Computed values

* orthorhombic ScFeGe in Pnma: r²SCAN maximum integrated spin magnetization within an atomic sphere 2.74 μB, mean spin splitting ⟨ΔEs⟩ of the filled bands (topmost 1 eV) 0.058 eV, average spin splitting in the lowest 1 eV of unoccupied states 0.068 eV, maximum current spin polarization 25 %, E(best non-AM order) − E(best AM order) 10 meV per magnetic atom; vs observed: ScFeGe (hexagonal Fe2P-type, P-62m): ordered moment 0.53 μB (single crystal, for Fe, 4 K, single-crystal neutron diffraction)
* tetragonal Ti5FeRu4 in P4/mmm: r²SCAN maximum integrated spin magnetization within an atomic sphere 1.36 μB
* monoclinic Na3La2NpSe6 in C2/m: r2SCAN+rVV10 maximum integrated spin magnetization within an atomic sphere 3.71 μB
* rhombohedral PdCrF6 in R-3: r2SCAN+U maximum integrated spin magnetization within an atomic sphere 2.28 μB
* cubic MoCr4Pt in F-43m: r²SCAN maximum integrated spin magnetization within an atomic sphere 0.78 μB, mean spin splitting ⟨ΔEs⟩ of the filled bands (topmost 1 eV) 0.142 eV, average spin splitting in the lowest 1 eV of unoccupied states 0.16 eV, maximum current spin polarization 17 %, E(best non-AM order) − E(best AM order) 3.7 meV per magnetic atom
* hexagonal Sc10Sn3As3 in P-62m: r²SCAN maximum integrated spin magnetization within an atomic sphere 0.17 μB, mean spin splitting ⟨ΔEs⟩ of the filled bands (topmost 1 eV) 0.002 eV, average spin splitting in the lowest 1 eV of unoccupied states 0.006 eV, maximum current spin polarization 0.0 %
* tetragonal Hf3Ag4 in I4/mmm: r²SCAN maximum integrated spin magnetization within an atomic sphere 0.20 μB
* monoclinic Rb3CuCd2F9 in C2/m: r2SCAN+U maximum integrated spin magnetization within an atomic sphere 0.81 μB
* monoclinic US2I2 in C2/m: r2SCAN+rVV10 maximum integrated spin magnetization within an atomic sphere 1.95 μB
* monoclinic K2MnP2O7 in P2_1/c: r2SCAN+U maximum integrated spin magnetization within an atomic sphere 4.29 μB, E(best non-AM order) − E(best AM order) -1.3 meV per magnetic atom
* orthorhombic NpGa4 in Imma: r²SCAN maximum integrated spin magnetization within an atomic sphere 3.65 μB
* monoclinic Sr2SnIrO6 in P2_1/c: r²SCAN maximum integrated spin magnetization within an atomic sphere 0.44 μB, E(best non-AM order) − E(best AM order) -9.0 meV per magnetic atom
* orthorhombic Sc4MnAl3 in Pmmm: r²SCAN maximum integrated spin magnetization within an atomic sphere 3.90 μB
* orthorhombic CrFeSi in Cmmm: r²SCAN maximum integrated spin magnetization within an atomic sphere 1.87 μB
* tetragonal ZrCo4As2 in P4_2/mnm: r²SCAN maximum integrated spin magnetization within an atomic sphere 1.58 μB, E(best non-AM order) − E(best AM order) -33 meV per magnetic atom
* triclinic C14H14Mn2N2O16P2 in P-1: r2SCAN+rVV10 maximum integrated spin magnetization within an atomic sphere 4.20 μB
* cubic WMn4Ru in F-43m: r²SCAN maximum integrated spin magnetization within an atomic sphere 2.23 μB, mean spin splitting ⟨ΔEs⟩ of the filled bands (topmost 1 eV) 0.161 eV, average spin splitting in the lowest 1 eV of unoccupied states 0.15 eV, E(best non-AM order) − E(best AM order) 38 meV per magnetic atom
* tetragonal CaFeAuP in P4/nmm: r²SCAN maximum integrated spin magnetization within an atomic sphere 2.44 μB
* orthorhombic MnPtZn4 in Cmmm: r²SCAN maximum integrated spin magnetization within an atomic sphere 3.93 μB
* trigonal FeIrCl6 in P-31c: r2SCAN+U+rVV10 maximum integrated spin magnetization within an atomic sphere 4.03 μB
* NaAgPuI6 in P312: r2SCAN+U maximum integrated spin magnetization within an atomic sphere 4.41 μB
* tetragonal Sc6Zr2Ti in P4_2/mnm: r²SCAN maximum integrated spin magnetization within an atomic sphere 1.05 μB, mean spin splitting ⟨ΔEs⟩ of the filled bands (topmost 1 eV) 0.022 eV, average spin splitting in the lowest 1 eV of unoccupied states 0.024 eV, maximum current spin polarization 24 %, E(best non-AM order) − E(best AM order) 7.4 meV per magnetic atom
* orthorhombic AgPdPtO4 in Imma: r²SCAN maximum integrated spin magnetization within an atomic sphere 0.51 μB, E(best non-AM order) − E(best AM order) -12 meV per magnetic atom
* Hf2VTe4 in C2/m: r2SCAN+rVV10 maximum integrated spin magnetization within an atomic sphere 2.32 μB